Cs2NaGaCl6 [P-3m1, No. 164] was studied in r²SCAN+rVV10, where its volume equals 28.2 Å³ per atom.
Within DFT-HSE06, the (130) surface of AgSnO(PO4) [C2/c, No. 15] (top layer 2 O, then 2 O and O, from the bulk band edges) is found to have a surface electron affinity of 4.27 eV.
Sr2LaTaO6 [R-3, No. 148] was studied in DFT-r2SCAN, where its lowest optical phonon at the zone centre (negative if imaginary) equals 73.59 cm⁻¹, its mean electronic relative permittivity equals 4.090, its long-wavelength refractive index (mean over directions) equals 2.022 and its birefringence (extraordinary less ordinary index) equals -0.025.
Positive charge carriers (holes) in CaBi2SnO6 [R3, No. 146] was studied in HSE06 with spin–orbit coupling (remark: The holes are so heavy that they may hop rather than move in bands, which the calculation assumes), where its highest power factor over relaxation time (300 K) equals 9.3 ×10¹⁰ W/(m K² s), its highest power factor over relaxation time (600 K) equals 8.8 ×10¹⁰ W/(m K² s) and its highest power factor over relaxation time (900 K) equals 9.9 ×10¹⁰ W/(m K² s).
Within DFT-r2SCAN, Ti2CoB2 [P4/mbm, No. 127] is found to have a net moment of 0.23 μB per atom.
Within r²SCAN+rVV10, a Sr3GeO(010) [Pnma]/TaON(100) [P21/c] junction is found to have a work of separation of 1.92 J/m², a shortest distance across of 1.97 Å and an interface dipole of -2.73 eV.
Within r²SCAN+U, Ba2NpNbO6 [C2/m, No. 12] is found to have a quadrupole coupling size (Nb) of 7.63 MHz and a highest NQR line (Nb) of 1.18 MHz.
Within DFT-r2SCAN, WFeRhIr [I-4m2, No. 119] is found to have a net moment of 0.70 μB per atom.
Within DFT-r2SCAN, DyMg2Rh3 [P-3m1] is found to have a shear modulus of 54.4 GPa and a Young's modulus of 142 GPa.
Within r²SCAN with HSE06 band edges, Zn on Ag's site in Ag2ZnSiS4 [Pmn21] is found to have a unpaired electrons (charge +1) of 0.00, a unpaired electrons (charge 0) of 1 and a unpaired electrons (charge -1) of 0.00.
Within r²SCAN+rVV10, BaZnOTe [P3m1, No. 156] is found to have an energy above hull of 48 meV/atom, a cohesive energy of 4.16 eV/atom, a density of 5.71 g/cm³ and a formation energy with spin-orbit coupling of -1.838 eV/atom.
MgHgCd2S4 [I-42m, No. 121] was studied in r²SCAN and r²SCAN+rVV10, where its static permittivity equals 10.0.
Ni2Si [Pnma, No. 62] (ε_biax = -2.25% in the (100) plane) was studied in r²SCAN+rVV10, where its volume equals 10.4 Å³ per atom. Experiment gives unstrained Ni2Si (Pnma) a volume of 10.92 Å³/atom (diffraction).
Within DFT-HSE06, As on Cd's site in chalcopyrite CdGeAs2 [I-42d] is found to have a transition level above valence band (+1/0) of 0.52 eV and a transition level below conduction band (+1/0) of 0.00 eV.
Cu2CdSnTe4 [Pmm2, No. 25] was studied in WC, where its density of states within about 0.2 eV of the Fermi level equals 0.114 states/eV per atom.
NbFe2Pt [P4/mmm] was studied in DFT-r2SCAN, where its calculated band gap with spin-orbit coupling equals 0.00 eV.
The (100) surface of Hf2TaMoSi2 [Pmn21, No. 31] (3.5 Å thick film) was studied in DFT (LDA), where its work function equals 4.09 eV.
Within DFT-HSE06, CsAg5Cl8 [P-1] is found to have a sizes of the largest moments within atomic spheres (Ag) of 0.31 μB and a sizes of the largest moments within atomic spheres (Cl) of 0.14 μB.
A calcium vacancy (V(Ca)) in K2NiF4-type Ca2SiO4 was studied in r²SCAN with HSE06 band edges, where its zero phonon line (electron capture at charge -1) equals 4.76 eV, its relaxation energy (electron capture at charge -1) equals 1.31 eV, its mean phonon energy (electron capture at charge -1) equals 69 meV, its lower bound on the Huang Rhys factor (electron capture at charge -1) equals 18.9, its classical barrier to nonradiative capture (electron capture at charge -1) equals 2.27 eV and its emission peak if radiative (electron capture at charge -1) equals 3.45 eV.
Within DFT-r2SCAN, BaGa2TiO6 [C2/c] is found to have an energy above hull of 132 meV/atom, a cohesive energy of 5.56 eV/atom and a density of 4.47 g/cm³.
Within r²SCAN+rVV10, CrSbS3 [Pnma] (at 600 K) is found to have a frequency below which heat is carried in 100 nm grains (50%) of 86 cm-1 and a frequency below which heat is carried in 100 nm grains (90%) of 189 cm-1.
Within r²SCAN+rVV10, P2Te2O9 [Cc, No. 9] is found to have an energy of formation of -1.81 eV per atom. As measured, it has a formation enthalpy of -2264.4 kJ/mol, or -1.8053 eV/atom (298 K).
Within optPBE-vdW, Ta2O5 [Cmmm, No. 65] (9 GPa) is found to have a lowest optical phonon at the zone centre (negative if imaginary) of -37.53 cm⁻¹.
Within DFT-r2SCAN, La4Ir3Ga [Pmm2] is found to have a mean interband ε2 from 800 to 2500 nm of 38.
Within r²SCAN+U+rVV10, CoS2O6F2 [P-3, No. 147] is found to have a volume of 12.9 Å³ per atom.
Within DFT-r2SCAN, CuMn2S4 [Fd-3m, No. 227] is found to have an absorption of a small sphere in water (400 to 700 nm) of 19 μm²/μm³ and an absorption of a small sphere in water (700 to 1350 nm) of 9.2 μm²/μm³.
Within DFT-r2SCAN, Cr3Al2B2 [Cmmm] is found to have an energy of formation of -0.34 eV per atom.
Na2Mg2Si2O7 [P-31m, No. 162] was studied in DFT-PBEsol, where its elastic constant C33 equals 285.2 GPa, its elastic constant C44 equals 41.70 GPa, its Poisson's ratio (Hill average) equals 0.266, its longitudinal speed of sound in a polycrystal equals 8.032 km/s, its transverse speed of sound in a polycrystal equals 4.538 km/s and its elastic Debye temperature equals 680.9 K.
Within DFT-r2SCAN, MgHf2Ni2 [P4/mbm, No. 127] is found to have a nearest neighbours (Ni–Ni) of 2.60 Å, a nearest neighbours (Hf–Ni) of 2.65 Å and a nearest neighbours (Mg–Ni) of 2.86 Å.
Within PET-OMat-S (machine-learned potential), Cs2ZnSi [Cmcm] is found to have an energy of formation of -0.01 eV per atom.
Within DFT-r2SCAN, BaCaF2 [R-3m] is found to have a rms displacement along one axis at 298 K (Ba) of 0.109 Å, a rms displacement along one axis at 298 K (Ca) of 0.128 Å and a rms displacement along one axis at 298 K (F) of 0.122 Å.
Within DFT-r2SCAN, Mn4IrGa [P21/m, No. 11] is found to have a bulk modulus of 118 GPa.